rhombohedral InGaPSb (space group #160), +3.6% uniaxial strain along [0001], other dimensions held | DFT-PBEsol (remark: without LO-TO splitting) | top optical phonon 298 cm⁻¹
monoclinic MgZnHfTiN4 (space group #10), -1.2% biaxial strain in the (001) plane | DFT-PBEsol | lowest optical phonon at the zone centre (negative if imaginary) -172.2 cm⁻¹
M-LiTa3O8, interstitial Ta (Ta_i) | r2SCAN with HSE06 band edges (remark: further charges may be stable) | transition level above valence band (+5/+3) 3.85 eV | transition level below conduction band (+5/+3) 1.09 eV | transition level above valence band (+3/+2) 4.17 eV | transition level below conduction band (+3/+2) 0.78 eV | transition level above valence band (+2/+1) 4.62 eV | transition level below conduction band (+2/+1) 0.32 eV
orthorhombic BeZnGe2N4 (space group #39) | DFT-PBEsol (remark: doubtful) | hole mass (harmonic mean over directions) 0.984 m_e
monoclinic Ga2AlPTe3 (space group #8) | DFT-r2SCAN (remark: without LO-TO splitting) | top optical phonon 387 cm⁻¹
tetragonal VRh6Al (space group #123) | DFT-r2SCAN | volume 14 Å³ per atom
orthorhombic YNi4In (space group #65) | DFT-r2SCAN | resistivity times mean free path along worst axis 13.8 ×10⁻¹⁶ Ω m²
BaBiF5 (space group C2/c) | r2SCAN+rVV10 | bulk modulus 75 GPa
Zr0.55Si0.37La0.08OxNy glass (N/(N+O) = 0.21) | r2SCAN+rVV10 (remark: a learned potential made the glass; this method failed its lab check; its conductivities tend to be low) | Allen-Feldman thermal conductivity (600 K) 1.00 W/(m K)
ZrTiMoRh (space group P4mm) | DFT-r2SCAN | electrons per atom (filled shells, Rh 4d) 8.3 | band centre from the Fermi level (filled shells, Rh 4d) -2.97 eV
monoclinic YCoFeO5 (space group #14) | r2SCAN+U | elastic constant (C11) 355 GPa | elastic constant (C12) 133 GPa | elastic constant (C13) 121 GPa | elastic constant (C22) 228 GPa | elastic constant (C23) 125 GPa | elastic constant (C33) 366 GPa
monoclinic TaPd4Pt (space group #12) | DFT-r2SCAN | field gradient Vzz (Ta) -3.88 ×10²¹ V/m² | quadrupole coupling size (Ta) 297 MHz | highest NQR line (Ta) 63.6 MHz
NbRuIrCo (space group Pmmm) | vdW-DF-C09 | lowest optical phonon at the zone centre (negative if imaginary) 146.6 cm⁻¹
monoclinic indium gallium zinc oxide (space group #10), defect pair of the Zn vacancy and Si replacing Ga (V_Zn–Si_Ga), an ordered alloy | DFT-HSE06 (remark: the host may rearrange around Si_Ga–v_Zn(+2); a lower state of Si_Ga–v_Zn(+2) may be missing; shallow levels aren't counted) | highest stable charge 2 e
rhombohedral P4N3Cl11 (space group #146) | r2SCAN+rVV10 | electron mass (in the ab plane) 5.2 m_e | electron mass (along c) 3.3 m_e
BaZrO3(110) (Pm-3m) on top of LaInO3(001) (Pnma) | r2SCAN+rVV10 | work of separation 2.89 J/m² | shortest distance across 2.11 Å | interface dipole 0.101 eV
B2 ZrIr | rVV10 | spin moment of Ir 0.00 μB
τ-MnAl (space group P4/mmm), -0.5% uniaxial strain along [100] | DFT-HSE06 (remark: doubtful) | lowest optical phonon at the zone centre (negative if imaginary) 251.2 cm⁻¹
Si2N2O (space group Cmc21), Si vacancy | DFT-HSE06 (remark: a lower state of v_Si(+1) may be missing; v_Si can rearrange into a lower defect) | net spin moment (charge +1) 1 μB
monoclinic C15H9ClO (space group #4) | r2SCAN+rVV10 | hole mass (along a) 1.7 m_e
triclinic C10H16Br2N2O2S (space group #2) | r2SCAN+rVV10 shifted to the HSE06 gap | onset of direct absorption at 1 per μm 4.80 eV | computed onset above band gap 0.00 eV | onset of direct absorption at 10 per μm 4.84 eV | direct absorption at 589 nm 0.00 per μm | efficiency of an ideal solar cell 0.5 μm thick by direct absorption 0.0 %
monoclinic Zn2Sn2As3P (space group #5), As vacancy (V_As), site 2a at 0 0.77 0 | r2SCAN+rVV10 with HSE06 band edges (remark: further charges may be stable) | transition level above valence band (0/-1) 0.70 eV | transition level below conduction band (0/-1) 0.27 eV
In2AlN3 (space group Cmc21) | DFT-r2SCAN | shear modulus 77.5 GPa | Young's modulus 201 GPa | Poisson ratio 0.29 | density 6.08 g/cm³ | hydrostatic bulk modulus 162 GPa | universal anisotropy index 0.05
HoAu3 (space group Pmmn) | DFT-r2SCAN | volume 19 Å³ per atom [lab value: volume 19.13 Å³/atom (diffraction)]
orthorhombic TiSn (space group #62) | DFT-r2SCAN | nearest neighbours (Ti–Sn) 2.76 Å
monoclinic MgIrO4 (space group #14), neutral interstitial O (O_i), 24-atom cell, from the pure elements | DFT-PBEsol | defect formation energy 1.6 eV
monoclinic RbAu2Tl2 (space group #12) | DFT-r2SCAN | states at the Fermi level per eV per atom of its element (Au 5d) 0.070 | states at the Fermi level per eV per atom of its element (Tl 6s) 0.073 | states at the Fermi level per eV per atom of its element (Tl 6p) 0.68
monoclinic Ti8Mo2Ir (space group #12) | DFT-r2SCAN | electrons per atom (filled shells, Ti 3d) 2.9 | band centre from the Fermi level (filled shells, Ti 3d) -1.47 eV | electrons per atom (filled shells, Mo 4d) 5.5 | band centre from the Fermi level (filled shells, Mo 4d) -1.89 eV | electrons per atom (filled shells, Ir 5d) 7.9 | band centre from the Fermi level (filled shells, Ir 5d) -3.53 eV
hexagonal YCd2 (space group #191) | DFT-r2SCAN | bulk modulus 62 GPa
MnPd2F8 (space group C2/c) | r2SCAN+U | distance to the next valence band of its spin 0.01 eV
SrBiO2I (space group Cmcm) | r2SCAN+rVV10 | bulk modulus 45 GPa
interface of Zn0.125Mg0.875S0.25Te0.75 with Zn0.5Mg0.5Se0.125Te0.875 on CdSe(110) | HSE06 + SOC | electron barrier from the first layer into the second 0.223 eV | hole barrier from the first layer into the second -0.337 eV | computed first layer's gap 2.518 eV | computed second layer's gap 2.405 eV